Simulation summary

Fe5B2P in I4/mcm by r2SCAN => theoretical electronic band gap 0.00 eV
CsPt2S3 in #166 by PBE => magnetization M 0.00 μ_B/atom
CaO2Zn in #141 by PBEsol => electron effective mass 0.34 m_0
Ag2Br2C2HgN2 in #99 by r2SCAN+rVV10 => density 4.55 g/cm3, cohesive energy (E_coh) 3.70 eV/atom
beta-BaCu2S2, element: Cu by PET-MAD, harmonic (on a structure that the potential relaxed and DFT didn't) => lowest Γ-point optical phonon frequency from a machine-learned potential (negative if imaginary) 76 1/cm, MLIP highest zone-center phonon frequency without the non-analytical correction 296 1/cm, lowest phonon frequency at cell-doubling wavevectors from a machine-learning potential (negative if imaginary) 53 1/cm, largest imaginary phonon frequency from a machine-learning potential (given as negative, 0 if none) 0 1/cm, highest phonon frequency from a machine-learned interatomic potential 296 1/cm, first moment of the normalised phonon DOS from a machine-learned potential 143 1/cm
SiTa2 in #140, neutral tantalum-site vacancy, simulation box of 24 atoms by PBE => D(E) averaged from about 0.4 eV below to about 0.4 eV above EF 0.587 states/eV per atom
Bi4O12Ti3 in #41 by r2SCAN => atomic volume 12.9 Å^3/atom [experiment: Bi4O12Ti3 (Fmmm): volume = 12.97 Å³/atom (diffraction)]
IrPbBi3Br2 in C2/m by PBE => atomic volume 36.4 Å^3/atom